DFT results

crystal  space group  system  method  remark  result  experimental value
Mg2Sc6C  Fm-3m, No. 225  constrained to the Mg2Sc6O lattice  mBEEF  -  mean density of states in a window of roughly ±0.2 eV centred on EF 0.982 states/eV per atom  -
LaMn2C3  Cmcm  -  r2SCAN  -  partial DOS of La 5d states at EF per eV and La atom 0.27; partial DOS of La 4f states at EF per eV and La atom 0.049; partial DOS of Mn 3d states at EF per eV and Mn atom 0.44; partial DOS of C 2p states at EF per eV and C atom 0.065  -
Cu2CdSnTe4  I-42m, No. 121  tungsten substituting for cadmium, 1-in-4 replacement  HSE06  doubtful: the result may have an error that comes from the set-up or the analysis  calculated energy separation between the highest filled and lowest empty states 0.000 eV  -
CsRbCa2Sb2  P4mm, No. 99  -  r2SCAN  -  lowest optical phonon frequency at Γ (imaginary shown as negative) 45.75 1/cm; average high-frequency dielectric constant 5.474; polarization-averaged long-wavelength refractive index 2.340; birefringence (ne − no) -0.139  -
BaPuBr4  C2/c, No. 15  -  r2SCAN+rVV10  -  magnetization M 1.00 μB/atom  -
MgBeSn2As4  I-4, No. 82  missing magnesium atom, in the growth limit that most favours this defect  r2SCAN+rVV10 with HSE06 band edges  -  formation energy with the Fermi level at midgap 1.75 eV  -
InSe(0001) [P63/mmc] covered by Cr(100) [Im-3m]  -  -  r2SCAN+rVV10 with HSE06 band edges  this method failed a lab check: a barrier's change between two metals on one substrate  n-type Schottky barrier height 0.63 eV; p-type Schottky barrier height 0.49 eV  -
Sc2CuIn8  P4/mmm  -  r2SCAN  -  real part ε1 of the complex permittivity for 633 nm light -13; absorptive part ε2 of the complex permittivity for 633 nm light 29  -
Sr2Cu2S3  C2/m, No. 12  -  r2SCAN  -  n-type DOS effective mass 0.37 m_e; Nc at room temperature 5.7e+18 per cm³; energy separation to the next conduction band 0.42 eV; hole eff. mass 1.2 m_e; hole density-of-states effective mass 3.2 m_e; valence band effective density of states Nv at room temperature 1.4e+20 per cm³  -
beta-cristobalite SiO2  I-42d, No. 122  applied [110]–[001] shear of +4.5%  N12  without LO-TO splitting  highest Γ-point phonon frequency 1181 1/cm  unstrained SiO2 (P42/mnm): highest zone-centre phonon = 966.2 cm⁻¹ (Raman)
Co3Al2Ge  Cmmm, No. 65  constrained to the Co3Ga2Ge lattice  r2SCAN  without LO-TO splitting  highest Γ-point phonon frequency 367 1/cm  -
ZrCr3  R-3m  -  r2SCAN  -  enthalpy of formation 0.23 eV atom⁻¹  -